CsFeSb (space group P4/nmm, tetragonal), at 2 GPa by PBEsol+DMFT => γ 16.542 mJ/(mol K²)
CaRhGe3 (space group I4mm) by PBEsol+DMFT => γ 4.110 mJ/(mol K²)
MoW$_{2}$ (space group Cmcm, orthorhombic) by PBEsol+DMFT => γ 3.636 mJ/(mol K²)
CoGaHfRh (space group F-43m, cubic), [110], [001] shear strain component = +2.4% by PBEsol+DMFT => γ 20.908 mJ/(mol K²)
Se$_{8}$TiW$_{3}$ (space group P-6m2, hexagonal) by PBEsol+DMFT => γ 2.88 mJ/(mol K²)
scheelite-type CrErO$_{4}$ by PBEsol+DMFT => γ 27.942 mJ/(mol K²)
Al$_{3}$Ca$_{3}$Co$_{2}$CuSr$_{3}$ (space group Cm, monoclinic) by PBEsol+DMFT => γ 24.02 mJ/(mol K²)
AlNb (space group P6$_{3}$/mmc, hexagonal) by PBEsol+DMFT => γ 3.178 mJ/(mol K²)
As$_{2}$PdPt$_{2}$ (space group R-3m, rhombohedral), in the PdPt$_{2}$Sb$_{2}$ lattice by PBEsol+DMFT => γ 5.345 mJ/(mol K²)
NiTa (space group Pnma, orthorhombic) by PBEsol+DMFT => γ 3.266 mJ/(mol K²)
A15 AlMo$_{3}$ (space group Pm-3n, cubic) by PBEsol+DMFT => γ 4.412 mJ/(mol K²)
RuSiTa (space group P2$_{1}$/m, monoclinic) by PBEsol+DMFT => γ 4.602 mJ/(mol K²); vs lab value: RuSiTa (Ima2): Sommerfeld coefficient = 7.86 mJ/(mol K²) (at low temperatures, from the heat capacity, on a polycrystal)
Ru$_{2}$Si (space group Fm-3m, cubic) by PBEsol+DMFT => γ 9.573 mJ/(mol K²)
ordered NiS$_{0.5}$Se$_{0.5}$ (space group P-4m2, tetragonal) by PBEsol+DMFT => γ 7.422 mJ/(mol K²)
A15 Nb$_{3}$Te by PBEsol+DMFT => γ 5.844 mJ/(mol K²)
Mo$_{2}$S$_{4}$Se$_{3}$TeV$_{2}$ (space group Pm, monoclinic) by PBEsol+DMFT => γ 33.19 mJ/(mol K²)